compound & symmetry & case & method & result & expt. \\
\hline
CsCuF4O2 & C2/m, #12 & - & r2SCAN+rVV10 & E_form -1.15 eV/atom & - \\
WSi2 contact to GaN(10-10) & - & - & r2SCAN meta-GGA & interfacial energy per unit area (γ_int) 1.94 J/m^2 & - \\
Ca2ZrSnS6 & P21/c & -0.8% biaxial strain in the (001) plane & r2SCAN meta-GGA & cell length a 6.532 Å; unit cell dimension b 6.979 Å; lattice parameter c 11.61 Å; density 3.636 g/cm3; mean nearest-neighbour (NN) spacing 2.596 Å; minimum first-shell coordination distance d_min of Zr 2.536 Å & - \\
LaAl8 & I4/mmm & - & r2SCAN meta-GGA & B0 66 GPa & - \\
AuGeLa3S7 & P6_3, #173 & - & r2SCAN meta-GGA & maximum thickness-shear electromechanical coupling coefficient k² 3.2 %; maximum e31,f 0.61 C/m2; maximum piezoelectric energy-harvesting figure of merit (FOM) 2.5 GPa & - \\
C12H23BrO3 & P-1, #2 & - & r2SCAN+rVV10 & average Bader volume per C atom 7.7 Å³; average Bader volume per H atom 6.3 Å³; average Bader volume per O atom 14.9 Å³; average Bader volume per Br atom 35.5 Å³ & - \\
TmOsB4 & Pbam & - & r2SCAN meta-GGA & stiffness coefficient c11 528 GPa; stiffness coefficient c12 122 GPa; stiffness coefficient c13 121 GPa; stiffness coefficient c22 527 GPa; stiffness coefficient c23 122 GPa; stiffness coefficient c33 484 GPa & - \\
AsTeU & P4/nmm, #129 & - & AM05+SOC & total magnetic moment per atom 0.59 Bohr magnetons per atom & AsTeU (I4/mmm): saturation moment per atom = 0.43 μB (magnetization) \\
ZrTi2Ta6 & C2/m & - & DFT (PBEsol) & density 13.18 g/cm3; mean nearest-neighbour (NN) spacing 2.784 Å; cell length a 9.904 Å; unit cell dimension b 4.650 Å; lattice parameter c 7.157 Å; angle β between the conventional lattice vectors a and c 103.3 ° & - \\
NaV(SO4)2 & C2/m & - & r2SCAN+U & shear modulus 30.8 GPa; Young's modulus E 74.7 GPa; Poisson's ratio ν 0.21; density 2.99 g/cm3; hydrostatic bulk modulus 33.0 GPa; universal elastic anisotropy (AU) 1.8 & - \\
TlF (thallous fluoride) & Pbcm, #57 & - & r2SCAN+rVV10 & B0 23 GPa & bulk modulus = 19.1 GPa \\
LiNbO12Te3 & P2, #3 & - & HSE06 hybrid DFT & computed min. direct gap 3.64 eV; computed Eg (with SOC) 3.65 eV; computed minimum direct band gap with spin-orbit coupling 3.65 eV & - \\